We ran GW (G0W0 from PBE) on AlBN$_{2}$ in P3m1 (-2.25% [1$\bar{1}$00] uniaxial strain) and found that its calculated smallest direct gap is 6.649 eV.
We ran HSE06 hybrid DFT on vanadium pentoxide in Fdd2 and found that its calculated least direct gap is 4.17 eV. Measurements on V2O5 (Pmmn) find a smallest direct gap of 2.3 eV (powder, diffuse reflectance).
When Ga2AlP3 in P3m1 is calculated with DFT (PBEsol), the lattice constant a is 3.854 Å, the lattice constant c is 9.436 Å, the density is 3.548 g/cm³ and the mean distance to the nearest neighbour is 2.357 Å.
When orthorhombic palladium diselenide is calculated with optB88-vdW, the volume is 22 Å³/atom. Measurements on it find a volume of 21.20 Å³/atom (diffraction).
We ran MACE-MPA-0+D3(BJ) (machine-learned potential) on a two-dimensional crystal of platinum dioxide (2L, θ = 180°, O atop O) and found that its binding energy of the two layers is 0.454 J/m².
We ran r2SCAN+rVV10 on Ti$_{2}$O$_{3}$(C$_{2}$O$_{4}$) in C2/m and found that its lowest optical vibration is 146 cm⁻¹, its highest vibration at Γ, with the longitudinal shift is 1797 cm⁻¹, its total width of the hyperbolic ranges is 755 cm⁻¹ and its lowest polar vibration is 146 cm⁻¹.
When ScZrHg in I4mm is calculated with phonons alone in PBEsol, at 300 K, the mean free path of electrons at 300 K is 6.4 nm.
We ran DFT (PBEsol) on NaN3 in R-3m and found that its electron effective mass is 1.47 m_e.